Computed values

We ran DFT (LDA) on rock-salt HfN [Fm-3m] (+5.4% shear strain between [001] and [110]) and found that its lowest zone-center optical phonon frequency (negative if imaginary) is 520.5 cm⁻¹. We ran DFT-r2SCAN on the (010) surface of WAlO4 [P21/c] (9.0 Å film) and found that its density of states N(E) averaged over approximately E_F ± 0.2 eV is 0.402 states/eV per atom. When paraelectric antimony sulfoiodide is calculated with r2SCAN+rVV10, the effective hole mass parallel to b is 0.62 mₑ, the c-axis hole mass m_h,c is 1.2 mₑ and the hole effective mass along the a axis is 1.6 mₑ. When Ni on Mg's site in SrMg2S3 [P-3m1] is calculated with r2SCAN with HSE06 band edges, the E_ZPL (hole capture, initial charge -1) is 2.42 eV, the d_FC (hole capture, initial charge state -1) is 1.21 eV, the average phonon energy for hole capture in charge state -1 is 17 meV, the lower bound on the HR factor for hole capture at charge -1 is 70.6, the classical energy barrier for hole capture by multiphonon emission at charge -1 is 0.30 eV and the emission peak energy for radiative hole capture in charge state -1 is 1.20 eV. We ran MS-B86bl on a neutral lanthanum vacancy defect in TaLaCa2N4 [Pmn21] (32-site supercell) and found that its total magnetic moment per cell is 3 μ_B and its maximum local spin moment is 0.442 μ_B. When Rb2SHBr [P21/m] is calculated with r2SCAN+rVV10, the average volume of rubidium atoms by Bader partitioning is 29.6 Å^3, the average volume of hydrogen atoms by Bader partitioning is 8.0 Å^3, the average volume of sulfur atoms by Bader partitioning is 40.0 Å^3 and the average volume of bromine atoms by Bader partitioning is 48.2 Å^3. When Pd2ScSb [Fm-3m] is calculated with DFT-PBEsol (remark: doubtful: the cell is unstable against strain in DFT), the elastic stiffness constant C11 is 114.3 GPa, the elastic stiffness constant C12 is 144.9 GPa and the elastic stiffness constant C44 is 59.79 GPa. When Y7C2Bi3 [Cmmm] is calculated with r2SCAN+rVV10, the EFG tensor eigenvalue V_zz for C is -0.44 ×10²¹ V/m² and the asymmetry parameter of the electric field gradient at C is 0.83. We ran r2SCAN with HSE06 band edges on F vacancy in Ba2InO3F [P4/nmm] (in the growth that favours it most) (remark: further charges may be stable) and found that its formation energy ΔE_f with the Fermi level at the center of the bandgap is 0.14 eV. We ran r2SCAN+rVV10 on AcSm2Rb3Te6 [C2/m] and found that its valence-band separation E_v1 − E_v2 is 0.00 eV. We ran DFT-r2SCAN on BiAlPt2Zr2 [I-42d] and found that its low-frequency dielectric constant is 21.9. When tungsten oxytetrafluoride [I4] is calculated with r2SCAN+rVV10, the mean atomic volume is 13.1 A^3/atom. When WOF4 (C2/m) is measured, the volume is 14.86 Å³/atom (diffraction). When AgCu2O10S2 [C2/m] is calculated with DFT-r2SCAN, the mean atomic volume is 11.9 A^3/atom. We ran DFT-r2SCAN on a neutral magnesium vacancy defect in Pt3Mg [I4/mmm] (32-site supercell) and found that its density of states N(E) averaged over approximately E_F ± 0.4 eV is 0.707 states/eV per atom. We ran DFT-r2SCAN on rock-salt sodium hydride (remark: without LO-TO splitting) and found that its highest optical phonon frequency at Γ is 540 cm⁻¹. Measurements on it find a highest zone-centre phonon of 500.3 cm⁻¹ (powder, zone-centre TO phonon). We ran DFT-r2SCAN on Co2La2P2N [C2/m] and found that its saturation magnetisation μ_0M_s is 0.26 T and its spin polarization P at the Fermi energy is -8 %.